{"formula": "WReOs2B2", "sg": "P3m1", "xc": "r2SCAN", "volume [Å^3/atom]": 12}
{"formula": "cesium hafnium iodide Cs2HfI6", "sg": "Fm-3m", "experimental value": "volume = 43.46 Å³/atom (diffraction)", "xc": "HSE06", "volume [Å^3/atom]": 47}
{"formula": "ZrAuAl intermetallic", "sg": "P63/mmc", "xc": "r2SCAN", "volume [Å^3/atom]": 18}
{"formula": "scandium platinum germanide ScPtGe", "sg": "Pnma", "xc": "r2SCAN", "volume [Å^3/atom]": 17}
{"formula": "NaSbO2", "sg": "Cc", "xc": "r2SCAN", "volume [Å^3/atom]": 16}
{"formula": "fluorite-type CoSi2", "case": "-1% uniaxial strain along [110]", "experimental value": "unstrained CoSi2 (Fm-3m): volume = 12.87 Å³/atom (diffraction)", "xc": "PBEsol", "volume [Å^3/atom]": 12}
{"formula": "Th2Ni7 intermetallic", "sg": "R-3m", "xc": "r2SCAN", "volume [Å^3/atom]": 14}
{"formula": "nickel zirconium telluride Ni5Zr3Te6", "sg": "Cm", "xc": "r²SCAN+rVV10", "volume [Å^3/atom]": 22}